DFT results

[r2SCAN meta-GGA] alpha-TeO₂ (P4₁2₁2): min. optical phonon freq. at Γ (imag. as negative) = 56.07 1/cm, ⟨ε_∞⟩ = 5.006, orientationally averaged refractive index in the long-wavelength limit = 2.237, signed birefringence (n_ε − n_ω) = 0.142 [experimental value: electronic permittivity = 5.38 (alpha, tetragonal paratellurite, single crystal, along c, 300 K, FT-IR reflectance), refractive index = 2.26 (at 633 nm), size of the birefringence = 0.16 (paratellurite, single crystal, at 589 nm)]
[r²SCAN+rVV10] CrNiCs₂S₄ (Fddd): sulfur electric field gradient (V_zz) = -3.64 ×10²¹ V/m², EFG asymmetry (S) = 0.24, absolute value of the nuclear quadrupole coupling constant of sulfur = 6.11 MHz, highest nuclear quadrupole resonance frequency of sulfur = 3.09 MHz
[HSE06+SOC] NaCuSe (P4/nmm): undoped thermopower S at 600 K with relaxation time inversely proportional to the DOS = -974 μV K⁻¹, undoped thermopower S at 900 K with relaxation time inversely proportional to the DOS = -646 μV K⁻¹
[r²SCAN+rVV10] RuLa₄Se₂S (P2/m): elastic stiffness C46 = 3.8 GPa